Computed values

Task: estimate the r2SCAN result for monoclinic GaRuZn2 (No. 11).
Answer: λ at the reflectance dip 400 nm and reflectivity at the dip 42 %

Task: estimate the r2SCAN result for the (121) surface plane of orthorhombic S3ScY (No. 62) (top layer S, then 2 S).
Answer: γ_surf 0.81 J m⁻²

Task: estimate the a dielectric-dependent hybrid with spin–orbit coupling result for KTaO3/Ba0.5Pb0.5Hf0.25Ti0.75O3, (001) orientation, at the in-plane lattice constant of NdScO3.
Answer: Ev(KTaO3) - Ev(Ba0.5Pb0.5Hf0.25Ti0.75O3) -0.667 eV, calculated band gap Eg of KTaO3 3.717 eV and calculated band gap Eg of Ba0.5Pb0.5Hf0.25Ti0.75O3 2.778 eV

Q: What does HSE06 give for interstitial Y (Y_i) in monoclinic LuO6Y3 (No. 5) (remark: further charges may be stable)?
A: The E(+3/+2) - E_VBM is 3.95 eV, the E_CBM - E(+3/+2) is 1.64 eV, the E(+2/0) - E_VBM is 4.53 eV, the E_CBM - E(+2/0) is 1.07 eV, the E(0/-1) - E_VBM is 5.11 eV and the E_CBM - E(0/-1) is 0.48 eV.

Q: What does r2SCAN give for rock-salt LaSe (No. 225)?
A: The plasma energy ħω_p is 5.5 eV, the vF,rms is 0.69 ×10⁶ m/s, the density of states at the Fermi level for both spins is 0.69 per eV per atom, the λe-ph is 0.46, the electron-phonon coupling parameter for transport is 0.58 and the phonon energy at which the cumulative transport electron-phonon coupling reaches half its total is 10 meV.
Experimentally, it has an electron–phonon coupling constant of 0.42 (by McMillan's formula, quoted in Table S2 with specific-heat data).

Q: What does r2SCAN give for monoclinic CuKO4P (No. 4)?
A: The E_above_hull is 13 meV atom⁻¹, the cohesive energy of the solid is 4.78 eV atom⁻¹ and the density is 3.33 g/cm³.

Task: estimate the r2SCAN result for orthorhombic Fe3Pt2Rh3 (No. 47).
Answer: K0 228 GPa

Task: estimate the r2SCAN+U result for cubic MnO2 (No. 227).
Answer: calculated dE_g^dir/d ln V -4.35 eV, logarithmic volume derivative of the magnetic moment 0.57 and K 112 GPa
Experimentally, MnO2 (pyrolusite, P42/mnm) has a bulk modulus of 260 GPa (isothermal).

Q: What does PBEsol give for orthorhombic CuIn2Sb (No. 38) (remark: doubtful)?
A: The mean density of states in a window of roughly ±0.2 eV centred on EF is 0.326 states/eV per atom.

Q: What does r2SCAN+U give for CaV4O10 (Pmm2)?
A: The average partial charge on calcium by Bader partitioning is 1.64 e, the average partial charge on vanadium by Bader partitioning is 2.23 e and the average partial charge on oxygen by Bader partitioning is -1.06 e.

Q: What does DD-RSH-CAM give for P vacancy in Li4SrP2 (R-3m) (remark: further charges may be stable)?
A: The E(+2/+1) - E_VBM is 0.61 eV, the E_CBM - E(+2/+1) is 1.33 eV, the E(+1/0) - E_VBM is 1.91 eV and the E_CBM - E(+1/0) is 0.03 eV.

Task: estimate the HSE06 with spin–orbit coupling result for p-type conduction in orthorhombic Ba2BiS5Sb (No. 36).
Answer: 600 K Seebeck coefficient when doped to 1e+18 carriers per cubic centimeter 42 μV/K, 600 K Seebeck coefficient when doped to 1e+19 carriers per cubic centimeter 187 μV/K, 600 K Seebeck coefficient when doped to 1e+20 carriers per cubic centimeter 186 μV/K and 600 K Seebeck coefficient when doped to 1e+21 carriers per cubic centimeter 18 μV/K

Q: What does PET-MAD-S 1.6 (machine-learned potential) give for triclinic Ga3Ta2 (No. 2)?
A: The G_Hill is 84.01 GPa, the E_VRH is 207.2 GPa, the Poisson's ratio (Voigt–Reuss–Hill average) is 0.233, the longitudinal wave speed cL in a polycrystal is 4.555 km s⁻¹, the speed of sound (shear waves, polycrystal) is 2.686 km s⁻¹ and the Debye characteristic temperature from elastic data is 349.6 K.

Q: What does LDA give for hexagonal C2PbSeTi4 (No. 187) (on the lattice of Zr4PbC2Se)?
A: The mean density of states in a window of roughly ±0.2 eV centred on EF is 0.575 states/eV per atom.

Task: estimate the LDA result for CoCl2 (P-3m1).
Answer: total magnetic moment per atom 1.00 μB/atom

Task: estimate the r2SCAN result for monoclinic Al3O6Y (No. 15).
Answer: optical dielectric constant 3.26, ionic dielectric constant 7.47, refraction index 1.81, birefringence Δn 0.051, R (below Eg) 0.083 and electronic polarizability αe 10.9 Å³ per formula unit

Q: What does r2SCAN give for hexagonal HoPdTl (No. 189)?
A: The ε2^inter(3 eV) is 17 and the ε2^inter(5 eV) is 6.5.

Q: What does PBEsol give for orthorhombic Hf2O6PbSr (No. 44) (-1% uniaxial strain along [001])?
A: The lowest q = 0 optical phonon frequency ν_opt (minus sign if imaginary) is 37.23 cm-1, the mean high-frequency relative permittivity is 5.419 and the directionally averaged long-wavelength refractive index is 2.328.

Task: estimate the r2SCAN with independent particles and G0W0's gap, at 589 nm result for orthorhombic GaO (No. 61) (gap: G0W0, wavelength: 589, thickness: 500).
Answer: real part of the refractive index at 589 nm (provided the direct gap exceeds the photon energy) 1.98 and optical birefringence at λ = 589 nm (provided ħω is below the direct bandgap) 0.140

Task: estimate the vdW-DF3-opt2 result for rhombohedral HfPtSe6Sn (No. 146) (-1.2% biaxial strain in the (0001) plane).
Answer: calculated energy band gap 0.62 eV

Q: What does r2SCAN give for monoclinic AgGa2In4 (No. 9)?
A: The principal EFG component Vzz at the Ag site is 2.88 ×10²¹ V/m² and the EFG asymmetry parameter η at the Ag site is 0.29.

Q: What does r2SCAN+rVV10 give for LuPd(110) grown on Sr2GeSe4(010)?
A: The minimum atom–atom distance between film and substrate is 2.49 Å and the interface dipole potential is 0.75 eV.

Task: estimate the rev-vdW-DF2 result for InGaSe2 (Imm2).
Answer: me* 0.07 m0

Q: What does HSE06 give for a Mo atom occupying a Ge site (Mo_Ge) in glassy GeO2 (remark: this method failed its lab check; a learned potential made the glass)?
A: The standard deviation of the (+2/+1) trap level above EV among sites is 0.19 eV, the standard deviation of the (+1/0) trap level above EV among sites is 0.21 eV and the standard deviation of the (0/-1) trap level above EV among sites is 0.48 eV.